According to r²SCAN+rVV10, the GeSb$_2$Te$_4$(0001)/Zr$_2$N$_2$S(0001) interface has a work of separation of 0.34 J/m², a shortest distance across of 3.28 Å and an interface dipole of -0.12 eV.
According to r²SCAN, Hg$_2$Mg$_3$Se$_5$ in R3m has a density of 5.234 g/cm³, a mean distance to the nearest neighbour of 2.602 Å, a lattice constant a of 4.277 Å, a lattice constant c of 52.21 Å and a mean distance from the Mg site to its 4 nearest neighbours of 2.588 Å.
At the r²SCAN + SOC level, In$_4$Te$_3$ in Pnnm (remark: The undoped crystal's own electrons and holes change the coefficient by 10 μV/K or more up to 10¹⁸ per cm³ at 600 K and up to 10¹⁹ at 900 K, and the second set's often at heavier doping and lower temperature too. Those values, of which some even have their sign reversed, hang on the gap, and on giving electrons and holes the same relaxation time. r2SCAN usually makes a gap too narrow. HSE06 gives these bands a gap of 0.44 eV) shows a undoped Seebeck coefficient with scattering by density of states (300 K) of -198 μV/K, a undoped Seebeck coefficient with scattering by density of states (600 K) of -70 μV/K and a undoped Seebeck coefficient with scattering by density of states (900 K) of -35 μV/K.
At the r²SCAN level, KYP$_2$O$_7$ in Cmcm shows an electron density of states mass of 0.52 m_e, an effective density of conduction states at 300 K of 9.4e+18 per cm³, a distance to the next conduction band of 0.76 eV, a hole mass of 3.5 m_e, a hole density of states mass of 4.1 m_e and an effective density of valence states at 300 K of 2.1e+20 per cm³.
According to HSE06, Ir substituting for Cu (site 1 of 2) in kesterite Cu2ZnSnSe4 in I-4 (1 in 10) has a theoretical widest gap near the Fermi level of 0.238 eV and a theoretical gap between filled and empty levels of 0.185 eV. Measurements on undoped Cu2ZnSnSe4 (tetragonal (kesterite or stannite), I-4) find a band gap of 0.93 eV (300 K, spectroscopic ellipsometry).
According to HSE06 + SOC, mobile electrons in ZnBeS$_2$ in I$\bar{4}$2d has a Seebeck coefficient at 900 K (doping 1e+18 per cm³) of -565 μV/K, a Seebeck coefficient at 900 K (doping 1e+19 per cm³) of -370 μV/K, a Seebeck coefficient at 900 K (doping 1e+20 per cm³) of -202 μV/K and a Seebeck coefficient at 900 K (doping 1e+21 per cm³) of -87 μV/K.
According to r²SCAN+U, Bi$_4$Mn$_3$ScO$_{12}$ in C2 has a hole mass (at 2° from a) of 1.5 m_e, a hole mass (along b) of 3.4 m_e and a hole mass (at 2° from the normal to the ab plane) of 8.8 m_e.
At the r²SCAN level, ScZr2Zn in I4/mmm shows a states at the Fermi level per eV per atom of its element (Sc 3d) of 0.72, a states at the Fermi level per eV per atom of its element (Zr 4d) of 0.75 and a states at the Fermi level per eV per atom of its element (Zn 3d) of 0.010.
At the r²SCAN level, CuGaSnS4 in I-4 (remark: signs depend on the cell's orientation) shows an ions' part of the Pockels coefficient (r63) of 1.88 pm/V, an ions' part of the Pockels coefficient (r41) of 1.10 pm/V, an ions' part of the Pockels coefficient (r13) of 0.12 pm/V and an ions' part of the Pockels coefficient (r51) of 0.31 pm/V.
At the r²SCAN+rVV10 level, C28H24N6NiO4S4 in P-1 shows a field gradient Vzz (Ni) of -16.6 ×10²¹ V/m², a field gradient's asymmetry (Ni) of 0.56, a quadrupole coupling size (Ni) of 65.1 MHz and a highest NQR line (Ni) of 34.2 MHz.
At the r²SCAN level, V$_2$O$_5$ in Fdd2 shows an electron Frohlich coupling of 2.65, an electron polaron binding of 305 meV, an electron polaron mass of 4.9 m_e, a hole Frohlich coupling of 5.30 and a mean longitudinal polar phonon of 112 meV.
According to HSE06, Ga4Al4P5As3 in Pmm2 (at 2 GPa) has a theoretical band gap of 2.06 eV.
According to LDA, a neutral Te vacancy (site 2 of 2) in Hf3Se4Te2 in P3m1 (36-atom cell) has a density of states within about 0.4 eV of the Fermi level of 0.295 states/eV per atom.
According to r²SCAN+rVV10 with HSE06 band edges, the SrF$_2$(110)/Gd$_2$Ti$_2$O$_7$(110) heterojunction (remark: 4f levels left out) has a valence offset (film less substrate) of -2.70 eV and a conduction offset (film less substrate) of 1.88 eV.
According to r²SCAN, RhPt$_6$Zn in P4/mmm has a volume of 14.9 Å³/atom.
At the r²SCAN level, La$_3$Cu$_3$In in Cmcm shows a resistivity times mean free path along worst axis of 26.3 ×10⁻¹⁶ Ω m².
At the r²SCAN shifted to the HSE06 gap level, K2RuTe3O12 in R-3m shows a theoretical onset above band gap of 0.06 eV, an onset of direct absorption at 10 per μm of 3.01 eV, a direct absorption at 589 nm of 0.00 per μm and an efficiency of an ideal solar cell 0.5 μm thick by direct absorption of 9.4 %.
At the r²SCAN with HSE06 band edges level, a Ga vacancy defect (VGa) in Ga$_2$S$_3$ in Imm2 (in the growth that favours it most) (remark: further charges may be stable) shows a formation energy with Fermi level at valence band top (charge +1) of 1.99 eV, a formation energy with Fermi level at valence band top (charge -1) of 2.12 eV, a formation energy with Fermi level at valence band top (charge -2) of 3.84 eV and a formation energy with Fermi level at valence band top (charge -3) of 5.33 eV.
According to PBEsol, CoMoCu in P4/nmm (on the lattice of TiMoCu) has a lowest optical phonon at the zone centre (negative if imaginary) of 86.67 cm⁻¹.
At the r²SCAN+rVV10 level, EuAl$_2$Br$_8$ in P2/c shows a net magnetic moment of 0.64 μB/atom.
At the r²SCAN + SOC level, WTe2 in R3m (remark: The undoped crystal's own electrons and holes change the coefficient by 10 μV/K or more up to 10¹⁹ per cm³ at 900 K, and the second set's often at heavier doping and lower temperature too. Those values hang on the gap, and on giving electrons and holes the same relaxation time. r2SCAN usually makes a gap too narrow. HSE06 gives these bands a gap of 0.96 eV) shows a undoped Seebeck coefficient (600 K) of -100 μV/K and a undoped Seebeck coefficient (900 K) of -109 μV/K.
According to mBEEF, TiNbIn in I4mm has a volume of 18.5 Å³/atom.
According to r²SCAN, Bi$_2$PtIrO$_8$ in P2/m has a theoretical band gap with spin-orbit coupling of 0.00 eV.
According to HSE06, Ga in place of Si at the interface of CoSi2(001) on Si(001), sevenfold (1.69×10¹⁴ per cm²) (remark: another sort of site lies lower; a nearly equal site gives another shift; an idealized interface; the same calculation in r2SCAN failed its lab check) has a shift of the electron barrier (doped less clean) of 0.23 eV.
At the r²SCAN level, Cs$_2$RbSiF$_7$ in Cmmm shows an electrons per atom (filled shells, Cs 5p) of 5.9, a band centre from the valence band top (filled shells, Cs 5p) of -5.46 eV, an electrons per atom (filled shells, Rb 4p) of 6.0, a band centre from the valence band top (filled shells, Rb 4p) of -8.29 eV, an electrons per atom (filled shells, Si 3p) of 0.6 and a band centre from the valence band top (filled shells, Si 3p) of -5.39 eV.
At the r²SCAN with HSE06 band edges level, O-site N (NO) in BaMgTe$_2$O$_7$ in Ama2 (site 4b at 0.25 0.49 0.96) shows an emission width at 300 K (hole capture at charge -1) of 0.67 eV.
According to r²SCAN, MnP in Cmcm has a density of 6.297 g/cm³, a mean distance to the nearest neighbour of 2.217 Å, a lattice constant a of 2.939 Å, a lattice constant b of 7.832 Å, a lattice constant c of 3.936 Å and a mean distance from the Mn site to its 7 nearest neighbours of 2.361 Å. In experiments on MnP (Pnma), the density is 5.776 g/cm³ (X-ray).
At the HSE06 level, CuAu$_2$In$_2$ in P$\bar{3}$m1 shows a theoretical band gap of 0.00 eV.
At the r²SCAN+D3(BJ) level, a two-dimensional (2D) nanosheet of Mo$_5$S$_7$SeTe$_2$ in Cm (1 layer) shows a cleavage energy of 0.44 J/m2.
According to r²SCAN, VNi$_9$Zn$_2$ in P4/mmm has a quadrupole coupling size (Zn) of 0.456 MHz and a highest NQR line (Zn) of 0.137 MHz.
At the r²SCAN + SOC level, holes in Ca$_2$BN$_2$H in Pnma shows a Seebeck coefficient at 900 K (doping 1e+18 per cm³) of 750 μV/K, a Seebeck coefficient at 900 K (doping 1e+19 per cm³) of 552 μV/K, a Seebeck coefficient at 900 K (doping 1e+20 per cm³) of 356 μV/K and a Seebeck coefficient at 900 K (doping 1e+21 per cm³) of 176 μV/K.
At the r²SCAN level, Cs3AcAs2O6 in P-3m1 shows a volume of 22.7 Å³/atom.